Calculated properties

At the DFT (r2SCAN) level, In2Mg in I4/mmm shows a volume of 24 Å³/atom.
According to PET-OMAD-S (machine-learned potential), hcp scandium in P6_3/mmc ([0001] axis strained uniaxially by -3%) (remark: without LO-TO splitting) has a highest zone-center phonon frequency of 229 cm-1. As measured, unstrained Sc (P63/mmc) has a highest zone-centre phonon of 230.5 cm⁻¹ (inelastic neutron scattering).
According to r2SCAN+rVV10, TcLaKO4 in P4/nmm has a density of 5.55 g/cm³, an energy above competing phases of -7 meV/atom and a cohesive energy of 5.82 eV/atom.
According to DFT (r2SCAN), LaRh2Si2 in I4/mmm has a phonon-limited resistivity at 300 K of 24 μΩ cm.